Computed values

[HSE06+BSE] ordered Sc0.4In0.4Al0.2N in R3m, no. 160: refractive index n at 589 nm with electron-hole interaction = 2.811
[HSE06+BSE] GaAl2N3 in Imm2, at 5 GPa: refractive index n at 589 nm with electron-hole interaction = 2.273; vs lab value: GaAl2N3 (alloy, P63mc): refractive index 2.211 (film, along c, prism coupling at 632.8 nm)